HSE06 predicts that the (100) surface of MnCoSn4 (I422) (6.4 Å film) (remark: doubtful) has a WF of 3.97 eV.
r2SCAN gives Sc2CuZn (Fm-3m) a bare plasma frequency ωpl of 5.21 eV, a √⟨v_F²⟩ of 5.24 ×10⁵ m/s and a ρ·λ of 9.74 ×10⁻¹⁶ Ω m².
r2SCAN gives FeCaSi (P4/nmm) a maximum spin moment within an atomic sphere of 2.56 μB.
r2SCAN+rVV10 gives BiZnSr2N (P2_1/m) (300 K) a cubic anharmonic force as a percentage of the harmonic force at classical thermal displacements of 20, a percent 4-phonon contribution to τ⁻¹ of heat-carrying phonons of 7 and an off-diagonal contribution to lattice thermal conductivity in percent of 4.
r2SCAN predicts that Tl3SeO4F (I4/mcm) (uniaxial [001] strain of +2.4%) has a cell volume per atom of 18.8 A^3/atom.
r2SCAN+SOC gives free holes in Ba2SmNbO6 (barium samarium niobate) (Fm-3m) a maximum S²σ/τ at 300 K of 35 ×10¹⁰ W/(m K² s), a maximum S²σ/τ at 600 K of 70 ×10¹⁰ W/(m K² s) and a maximum S²σ/τ at 900 K of 92 ×10¹⁰ W/(m K² s).
r2SCAN predicts that AlFe6Ge (P4/mmm) has a ρ_calc of 7.44 g/cc, an E_hull (compound itself excluded from the hull) of 5 meV/atom, a cohesive energy of 4.56 eV atom⁻¹ and an electronic density of states at the Fermi level N(EF) of 0.43 per eV per atom.
r2SCAN predicts that MgZn2-type Os2Tm has a ρ_calc of 17.46 g/cc, an E_hull (compound itself excluded from the hull) of -255 meV/atom and an electronic density of states at the Fermi level N(EF) of 1.01 per eV per atom.
Experimentally, ZnTe (zinc blende, F-43m) has a highest zone-centre phonon of 177 cm⁻¹ (single crystal, 300 K, off-resonance Raman). PBEsol gives ZnTe (zinc telluride) (P6_422) (remark: without LO-TO splitting) a highest Γ-point phonon frequency of 201 1/cm.
rVV10 predicts that GaInS2Se (Cmc2_1) (-2.25% strain along [010], no Poisson relaxation) has a lowest Γ-point phonon frequency excluding acoustic modes (imaginary reported as negative) of 39.30 1/cm.
r2SCAN gives Ir2Rh2FeY2B4 (Fmmm) a reflectivity at 450 nm of 45 %, a reflectivity at 550 nm of 53 %, a reflectivity at 633 nm of 56 % and a reflectivity at 650 nm of 56 %.
N12-SX predicts that C6H8B2O4 (P-1) (-1.2% biaxial strain in the (010) plane) has a calculated min. direct gap of 4.429 eV.
r2SCAN gives Ca2MgIn (Cmcm) a 5s-projected electron count per In site in the occupied bands of 1.7, a barycentre of the filled part of the In 5s band referenced to the Fermi energy of -5.46 eV, a 5p-projected electron count per In site in the occupied bands of 3.7 and a barycentre of the filled part of the In 5p band referenced to the Fermi energy of -1.57 eV.
r2SCAN+rVV10 gives HoLa2Tl3Te6 (C2/m) (remark: 4f levels left out) an E_above_hull of 5 meV/atom, a ρ_calc of 6.98 g/cc and a spin-orbit-corrected formation energy per atom of -1.248 eV atom⁻¹.
r2SCAN+Gutzwiller gives V6PdGa (Pm-3) a Gutzwiller mass enhancement m*/m of 1.13, a Sommerfeld coefficient γ per formula unit in the Gutzwiller approximation of 46.0 mJ/(mol K²) and an RMS local magnetic moment along one axis on the most magnetic site (Gutzwiller approximation) of 1.78 μB.
HSE06 gives FeNiP (P-62m) a density of states within about 0.2 eV of the Fermi energy of 0.208 states/eV per atom, a spin polarization around the Fermi energy of 40.96 % and a max. atomic spin moment ms of 3.212 μB.